Simulation summary

Calculations on KAu3S2 [P63mc] with HSEsol yield a computed smallest direct gap of 2.99 eV and a density of 6.90 g/cm^3.

Calculations on Ga4Ge3O12 [C2/m] with HSE06 hybrid DFT yield a computed smallest direct gap of 3.94 eV.

Calculations on Be11B2C5 [P3m1] with HSE06 hybrid DFT yield a computed smallest direct gap of 3.56 eV.

With HSE06 hybrid DFT, we obtain for Li₃TaS₄ [Pmn2₁] a computed smallest direct gap of 2.82 eV.

Calculations on Tl₂CdTe₂ [Cmc2₁] with HSE06 hybrid DFT yield a computed smallest direct gap of 1.78 eV.

With HSE06 hybrid DFT, we obtain for Sn4O(PO4)2 [P21] a computed smallest direct gap of 3.65 eV.

With HSE06 hybrid DFT, we obtain for N-niobium(V) oxide [C2/m] a computed smallest direct gap of 3.48 eV. Experimentally, Nb2O5 (orthorhombic, Pbam) has a band gap of 3.5 eV.

With r2SCAN+rVV10, we obtain for CsAg₂AuS₂ [C2/m] a computed smallest direct gap of 2.36 eV.

Calculations on sodium hexachlorotitanate (Na₂TiCl₆) [P3̄1m] with HSE06 hybrid DFT yield a computed smallest direct gap of 3.38 eV.

With r2SCAN meta-GGA, we obtain for cesium strontium iodide (CsSrI₃) [Pnma] a computed smallest direct gap of 4.77 eV.

With r2SCAN+rVV10, we obtain for SrTiCl₆ [P1] a computed smallest direct gap of 2.43 eV.

Calculations on Li₂SmCuAs₂ [P6₃mc] with HSE06 hybrid DFT (remark: 4f levels left out) yield a computed smallest direct gap of 1.49 eV.

Calculations on LiBiSeBr₂ [Cmc2₁] with r2SCAN+D4 yield a computed smallest direct gap of 2.23 eV.

Calculations on CsAuAsSe₃ [C2/m] with HSE06 hybrid DFT yield a computed smallest direct gap of 1.26 eV.

With HSE06 hybrid DFT, we obtain for Cd3(SeO3)2(SeO4) [P21] a computed smallest direct gap of 5.01 eV. Measurements on it find a band gap of 4.39 eV (298 K, UV-vis diffuse reflectance).

Calculations on ordered MgHf₀.₅Ti₀.₅N₂ [R3̄m] with HSE06 hybrid DFT yield a computed smallest direct gap of 2.57 eV, a density of 6.57 g/cm^3 and an energy relative to the most stable decomposition products of 39 meV per atom.